## calcium stannate (Cmcm), temperature: 300
Boltzmann equation in PET-MAD, on a structure that the potential relaxed and DFT didn't results
direction-averaged lattice thermal conductivity at room temperature from the phonon BTE with a machine-learning interatomic potential: 13.31 W/mK
largest principal value of the lattice thermal conductivity tensor at room temperature (machine learning interatomic potential, phonon BTE): 18.54 W/mK
smallest eigenvalue of κ_lat (ML potential, phonon BTE, T = 300 K): 8.91 W/mK
κL anisotropy (max/min) at room temperature from the phonon BTE with an ML potential: 2.08
mean phonon thermal conductivity κph at room temperature for isotopically pure material (Boltzmann transport, machine-learned force field): 13.57 W/mK
phonon ⟨Γ/ω⟩ at room temperature (MLIP, BTE): 1.45 %
experimental value: CaSnO3 (Pnma): thermal conductivity = 0.0327 W/(cm K) (318.7 K, specimen density 5.08 g/cm3, 0.57% water absorption)

## Cu₂Ac₂O₅ (Pbam), temperature: 300
Boltzmann equation in PET-OMat, on a structure that the potential relaxed and DFT didn't results
direction-averaged lattice thermal conductivity at room temperature from the phonon BTE with a machine-learning interatomic potential: 2.10 W/mK
largest principal value of the lattice thermal conductivity tensor at room temperature (machine learning interatomic potential, phonon BTE): 3.00 W/mK
smallest eigenvalue of κ_lat (ML potential, phonon BTE, T = 300 K): 1.48 W/mK
κL anisotropy (max/min) at room temperature from the phonon BTE with an ML potential: 2.03
mean phonon thermal conductivity κph at room temperature for isotopically pure material (Boltzmann transport, machine-learned force field): 2.10 W/mK
phonon ⟨Γ/ω⟩ at room temperature (MLIP, BTE): 5.06 %

## chalcopyrite AgGaSe2 (I-42d), temperature: 300
Boltzmann equation in PET-MAD, on a structure that the potential relaxed and DFT didn't results
direction-averaged lattice thermal conductivity at room temperature from the phonon BTE with a machine-learning interatomic potential: 0.91 W/mK
largest principal value of the lattice thermal conductivity tensor at room temperature (machine learning interatomic potential, phonon BTE): 0.94 W/mK
smallest eigenvalue of κ_lat (ML potential, phonon BTE, T = 300 K): 0.83 W/mK
κL anisotropy (max/min) at room temperature from the phonon BTE with an ML potential: 1.13
mean phonon thermal conductivity κph at room temperature for isotopically pure material (Boltzmann transport, machine-learned force field): 0.91 W/mK
phonon ⟨Γ/ω⟩ at room temperature (MLIP, BTE): 4.36 %
experimental value: thermal conductivity = 1.1 W/(m K) (295 K, earlier value)

## lead-tin yellow type I (Pbam), temperature: 300
Boltzmann equation in PET-MAD, on a structure that the potential relaxed and DFT didn't results
direction-averaged lattice thermal conductivity at room temperature from the phonon BTE with a machine-learning interatomic potential: 2.34 W/mK
largest principal value of the lattice thermal conductivity tensor at room temperature (machine learning interatomic potential, phonon BTE): 2.91 W/mK
smallest eigenvalue of κ_lat (ML potential, phonon BTE, T = 300 K): 2.03 W/mK
κL anisotropy (max/min) at room temperature from the phonon BTE with an ML potential: 1.43
mean phonon thermal conductivity κph at room temperature for isotopically pure material (Boltzmann transport, machine-learned force field): 2.36 W/mK
phonon ⟨Γ/ω⟩ at room temperature (MLIP, BTE): 2.90 %

## YCuTe₂ (P3m1), temperature: 300
Boltzmann equation in PET-MAD, on a structure that the potential relaxed and DFT didn't results
direction-averaged lattice thermal conductivity at room temperature from the phonon BTE with a machine-learning interatomic potential: 3.91 W/mK
largest principal value of the lattice thermal conductivity tensor at room temperature (machine learning interatomic potential, phonon BTE): 4.33 W/mK
smallest eigenvalue of κ_lat (ML potential, phonon BTE, T = 300 K): 3.08 W/mK
κL anisotropy (max/min) at room temperature from the phonon BTE with an ML potential: 1.40
mean phonon thermal conductivity κph at room temperature for isotopically pure material (Boltzmann transport, machine-learned force field): 3.94 W/mK
phonon ⟨Γ/ω⟩ at room temperature (MLIP, BTE): 1.80 %

## MgMnAl₂O₆ (R3), temperature: 300
Boltzmann equation in PET-OMat, on a structure that the potential relaxed and DFT didn't results
direction-averaged lattice thermal conductivity at room temperature from the phonon BTE with a machine-learning interatomic potential: 18.10 W/mK
largest principal value of the lattice thermal conductivity tensor at room temperature (machine learning interatomic potential, phonon BTE): 18.35 W/mK
smallest eigenvalue of κ_lat (ML potential, phonon BTE, T = 300 K): 17.61 W/mK
κL anisotropy (max/min) at room temperature from the phonon BTE with an ML potential: 1.04
mean phonon thermal conductivity κph at room temperature for isotopically pure material (Boltzmann transport, machine-learned force field): 18.23 W/mK
phonon ⟨Γ/ω⟩ at room temperature (MLIP, BTE): 0.90 %

## NaTl6In7S14 (R-3), temperature: 300
Boltzmann equation in PET-MAD, on a structure that the potential relaxed and DFT didn't results
direction-averaged lattice thermal conductivity at room temperature from the phonon BTE with a machine-learning interatomic potential: 0.92 W/mK
largest principal value of the lattice thermal conductivity tensor at room temperature (machine learning interatomic potential, phonon BTE): 1.03 W/mK
smallest eigenvalue of κ_lat (ML potential, phonon BTE, T = 300 K): 0.71 W/mK
κL anisotropy (max/min) at room temperature from the phonon BTE with an ML potential: 1.44
mean phonon thermal conductivity κph at room temperature for isotopically pure material (Boltzmann transport, machine-learned force field): 0.92 W/mK
phonon ⟨Γ/ω⟩ at room temperature (MLIP, BTE): 6.55 %